## Y6Mg23Pt [Fm-3m]
r²SCAN results
cell volume per atom: 24.5 Å³ per atom

## La2P4O13 [No. 15]
r2SCAN shifted to the HSE06 gap results
photon energy hν at the 1 per micron onset of direct absorption: 7.27 eV
calculated optical absorption onset relative to E_g: 0.03 eV
photon energy hν at the 10 per micron onset of direct absorption: 7.64 eV
direct absorption coefficient at 589 nm: 0.00 per μm
ideal solar cell efficiency for a 0.5 μm thick absorber with direct absorption only: 0.0 %

## Ba2Nb2O7 [No. 12]
derived from HSE06, and from the study of self-trapping (r2SCAN, with the carrier's self-interaction removed), with any spin-orbit correction results
calculated energy gap, corrected for any spin-orbit coupling, minus the depth of the self-trapped electron state below the CBM: 3.97 eV

## GaPSe2S2 [P1]
r2SCAN+rVV10 results
elastic constant C24: -4.5 GPa
elastic constant C25: -0.7 GPa
elastic constant C26: 1.8 GPa
elastic constant C34: -0.6 GPa
elastic constant C35: -4.1 GPa
elastic constant C36: -0.2 GPa

## ordered Mg0.5Cd0.5O [No. 166], substitutional manganese impurity at the magnesium site (Mn_{Mg})
r2SCAN with HSE06 band edges results
zero-phonon line (ZPL) for hole capture at q = +1: 2.10 eV
d_FC (hole capture, initial charge state +1): 1.07 eV
avg. phonon energy (h⁺ capture at q = +1): 48 meV
lower bound to the Huang-Rhys S factor for hole capture at a centre in charge state +1: 22.4
classical hole capture barrier (q = +1): 0.24 eV
luminescence peak if a centre of charge +1 captures a hole radiatively: 1.02 eV

## LaCuGa3 [No. 107], (112) facet, Cu termination above LaGa2 and, on the other side, Ga termination above LaGa2
r²SCAN results
average surface energy of the two slab faces: 1.08 J/m²
directionally averaged mean tensile surface stress f: 1.2 N/m

## MgB2C2 [No. 58], T = 600 K
r²SCAN results
median MFP of heat-carrying phonons: 8.1 nm
median v_g of heat-carrying phonons: 7.8 km s⁻¹
median lifetime of heat-carrying phonons: 1.0 ps

## YPd14Au [No. 123]
r²SCAN results
CIELAB lightness L*: 84
CIELAB a*: 0.00
b*: 5
C*: 5

## ScRhTe [F-43m], electrons
r2SCAN + SOC results
remark: The undoped crystal's own electrons and holes change the coefficient by 10 μV/K or more up to 10¹⁹ per cm³ at 900 K, and the second set's often at heavier doping and lower temperature too. Those values hang on the gap, and on giving electrons and holes the same relaxation time. r2SCAN usually makes a gap too narrow. HSE06 gives these bands a gap of 0.91 eV
absolute Seebeck coefficient S(T = 900 K) at doping level N = 1e+18 cm⁻³: -86 μV K⁻¹
absolute Seebeck coefficient S(T = 900 K) at doping level N = 1e+19 cm⁻³: -510 μV K⁻¹
absolute Seebeck coefficient S(T = 900 K) at doping level N = 1e+20 cm⁻³: -356 μV K⁻¹
absolute Seebeck coefficient S(T = 900 K) at doping level N = 1e+21 cm⁻³: -174 μV K⁻¹

## CaBi3O6 [R-3]
r²SCAN results
lowest plasma energy E_p over electric-field directions: 1.04 eV
ratio of the second-largest to the largest principal plasma energy: 0.24
solar absorptance of a flat surface: 74 %
visible light transmittance of a film 10 nm thick: 83 %
LSPR quality factor −ε′/ε″ (λ = 633 nm): 0.00
R(633 nm): 15 %

## MnGa4 [No. 229]
optB86b-vdW results
lattice parameter along the a axis: 5.566 angstrom
expt.: a = 5.596 Å (cubic PtHg4 type, 300 K, powder X-ray diffraction)

## amorphous Hf50La39Zr11 oxynitride with 13% N
r2SCAN+rVV10 results
remark: a learned potential made the glass
constant-volume specific heat (harmonic approximation, 100 K): 0.137 kJ/(kg K)
constant-volume specific heat (harmonic approximation, 150 K): 0.197 kJ/(kg K)
constant-volume specific heat (harmonic approximation, 200 K): 0.242 kJ/(kg K)
constant-volume specific heat (harmonic approximation, 250 K): 0.274 kJ/(kg K)
constant-volume specific heat (harmonic approximation, 300 K): 0.296 kJ/(kg K)
constant-volume specific heat (harmonic approximation, 400 K): 0.325 kJ/(kg K)

## Cu2SnTaTe5 [No. 81]
r2SCAN+rVV10 results
heat of formation: -0.22 eV atom⁻¹

## Zn2InTaN4 [No. 31]
r²SCAN results
remark: signs depend on the cell's orientation
piezoelectric stress coefficient e15: -0.17 C/m²
piezoelectric stress coefficient e24: -0.30 C/m²
piezoelectric stress coefficient e31: -0.33 C/m²
piezoelectric stress coefficient e32: -0.33 C/m²
piezoelectric stress coefficient e33: 0.84 C/m²

## TlYCdCl6 [No. 163]
r2SCAN+rVV10 results
remark: has imaginary modes
largest imaginary phonon frequency: -9 cm⁻¹
highest phonon frequency ω_max: 292 cm⁻¹

## CaCO3·6H2O [C2/c]
r2SCAN+rVV10 shifted to the HSE06 gap results
long-wavelength refractive index: 1.53
electronic dielectric constant: 2.34
refractive index at 589 nm: 1.54
double refraction at long wavelengths: 0.092
Δn at 589 nm: 0.096
Abbe coefficient: 78
expt.: refractive index = 1.46 (monoclinic, at 589 nm, least principal value)